r2SCAN+rVV10 gives C4H6O2N2 (space group P21/c, #14) a formation energy of -0.43 eV per atom.
r2SCAN+rVV10 gives BaMgBiSb (space group I4/mmm, #139) an interband ε2 (3 eV) of 11 and an interband ε2 (5 eV) of 8.9.
DFT (r2SCAN) predicts that Ba3TiIr2O9 (space group P63/mmc) has a mean on site force constant (Ba) of 93 N/m, a mean on site force constant (Ti) of 200 N/m, a mean on site force constant (Ir) of 586 N/m and a mean on site force constant (O) of 167 N/m.
DFT (r2SCAN) predicts that Sr2Rh4GaSb3 (space group P-4m2) has a bulk modulus of 105 GPa.
r2SCAN+U predicts that PbBiFeTiO6 (space group R3, #146) has a shear modulus of 43 GPa and a Young's modulus of 113 GPa.
vdW-DF3-opt2 gives Ge3As2Te6 (space group R-3m, #166) a volume of 27.2 Å³ per atom.
DFT-PBEsol predicts that GaBAs2 (space group P-4m2, #115) (at 3 GPa) has a lowest optical phonon at the zone centre (negative if imaginary) of 104.3 cm⁻¹, a mean lattice thermal conductivity at 300 K of 57.19 W/(m K), a lattice thermal conductivity across the c axis at 300 K of 61.42 W/(m K) and a mean lattice thermal conductivity at 300 K with a single isotope of each element of 60.04 W/(m K).
DFT (r2SCAN) predicts that CaSn2O5 (space group Cmcm) has a hole mass (along c) of 1.6 m_e and a hole mass (along a) of 12 m_e.
r2SCAN+U gives CuNi2Ti3(PO4)6 (space group P1, #1) a formation energy of -2.48 eV per atom.
optB86b-vdW predicts that Cs2SrZn2Se3S (space group Cm, #8) (remark: doubtful: it includes the strain energy of another functional's geometry) has a formation energy of -1.28 eV per atom.
r2SCAN shifted to the HSE06 gap gives scheelite-type rubidium pertechnetate a refractive index at 589 nm (across c) of 1.93 and a refractive index at 589 nm (along c) of 1.92.
PBEsol+DMFT predicts that Co3Al2 (space group R-3m, #166) has a largest lasting moment of a d shell in the paramagnet of 0.531 μB, a largest instantaneous moment of a d shell of 1.473 μB and a mass enhancement of the quasiparticles of 1.906.
DFT (r2SCAN) predicts that orthorhombic perovskite lanthanum scandate (+2.4% uniaxial strain along [010]) has a lowest optical phonon at the zone centre (negative if imaginary) of 91.67 cm⁻¹, a mean electronic relative permittivity of 4.620 and a long-wavelength refractive index (mean over directions) of 2.149. Experiment gives LaScO3 (Pnma) a refractive index of 2.11 (film, ellipsometry at 400 nm).
r2SCAN+U gives Ti5O9 (space group P-1) a bulk modulus of 187 GPa.
DFT (r2SCAN) gives AcCuIrO5 (space group P-1) an electron mass (at 8° from [10−1]) of 2.7 m_e, an electron mass (at 11° from b) of 4.8 m_e and an electron mass (at 21° from [101]) of 8.0 m_e.
r2SCAN with HSE06 band edges gives interstitial F in α-CaAlF5 (space group C2/c) (in the growth that favours it most) a formation energy with Fermi level in mid gap of -0.02 eV.
r2SCAN+rVV10 predicts that Sr3Te2Br2 (space group R-3m, #166) has a bulk modulus of 26 GPa.
DFT-PBEsol gives CdSnSi2O7 (space group C2) a formation energy of -2.20 eV per atom.
DFT (r2SCAN) predicts that La3AgAu3 (space group Imm2, #44) has a mean Bader charge (La) of 1.54 e, a mean Bader charge (Ag) of -0.65 e and a mean Bader charge (Au) of -1.32 e.
DFT (r2SCAN) gives Hf4SbN4Te(111) (space group P2/m, #10) a surface energy of 0.95 J/m².
HSE06+D3 gives C2H8ClNOGe (space group P-1, #2) (at 4.5 GPa) a lattice constant a of 5.315 Å, a lattice constant b of 5.925 Å, a lattice constant c of 8.270 Å, a density of 2.312 g/cm³ and a mean distance to the nearest neighbour of 1.307 Å.
DFT (r2SCAN) gives Ga-site C adjacent to Ga-site Al in wurtzite gallium nitride (space group P63mc, #186) a binding energy (positive if they attract) (Al_Ga(0) + C_Ga(+2) → Al_Ga–C_Ga(+2)) of -0.04 eV and a binding energy (positive if they attract) (Al_Ga(0) + C_Ga(+1) → Al_Ga–C_Ga(+1)) of -0.08 eV.
DFT (r2SCAN) gives ZnBe2S3 (space group Cmc21, #36) (temperature: 300) a lattice thermal conductivity along c at 300 K by the Boltzmann equation in r2SCAN of 26.89 W/(m K).
DFT (r2SCAN) predicts that Sr2Pd3PtSn4 (space group P-4m2, #115) has a field gradient Vzz (Sr) of 0.77 ×10²¹ V/m², a field gradient's asymmetry (Sr) of 0.73, a quadrupole coupling size (Sr) of 5.64 MHz and a highest NQR line (Sr) of 0.898 MHz.
DFT (r2SCAN) gives YZnSn(10-14) (space group P63/mmc, #194) (remark: on (10−14), C next to Y, H to Y and Zn) a barrier to splitting adsorbed CH4 in r2SCAN of 1.10 eV, a barrier to splitting gaseous CH4 in r2SCAN of 0.83 eV and a transition-state energy for splitting CH4 in r2SCAN of 0.83 eV.
r2SCAN+rVV10 predicts that Sn-119 Moessbauer spectrometry of Cs2SnSe4 (space group C2/m, #12) has an isomer shift against CaSnO3 or SnO2 (Sn) of 1.58 mm/s, a quadrupole splitting (Sn) of 1.18 mm/s, a field gradient Vzz (Sn) of -14.0 ×10²¹ V/m² and a field gradient's asymmetry (Sn) of 0.31.
DFT (r2SCAN) gives Th2TaVN6 (space group P21/c, #14) an electrons per atom (filled shells, V 3d) of 3.0, a band centre from the valence band top (filled shells, V 3d) of -3.76 eV, an electrons per atom (filled shells, N 2p) of 4.0 and a band centre from the valence band top (filled shells, N 2p) of -2.99 eV.
r2SCAN+rVV10 gives ScIn2Br5 (space group C2/c, #15) a calculated least direct gap of 2.08 eV.
r2SCAN with HSE06 band edges gives Ca-site Na in tricalcium phosphate (space group R-3m, #166) (site 6c at 0 0 0.2) (remark: further charges may be stable) a zero phonon line (electron capture at charge 0) of 6.15 eV, a relaxation energy (electron capture at charge 0) of 1.56 eV, a mean phonon energy (electron capture at charge 0) of 77 meV, a lower bound on the Huang Rhys factor (electron capture at charge 0) of 20.2, a classical barrier to nonradiative capture (electron capture at charge 0) of 3.39 eV and an emission peak if radiative (electron capture at charge 0) of 4.59 eV.
DFT (r2SCAN) gives Ca8PdIn2 (space group C2/m, #12) a field gradient Vzz (Pd) of 4.38 ×10²¹ V/m², a field gradient's asymmetry (Pd) of 0.08, a quadrupole coupling size (Pd) of 69.8 MHz, a highest NQR line (Pd) of 20.9 MHz, a field gradient Vzz (In) of -8.06 ×10²¹ V/m² and a field gradient's asymmetry (In) of 0.37.
hybrid DFT (HSE06) gives Li2Al2SSe3 (space group C2, #5) a formation energy of -1.28 eV per atom.
DFT (r2SCAN) gives SmNpO4 (space group Fddd, #70) a density of 9.35 g/cm³ and an energy above competing phases of 5 meV/atom.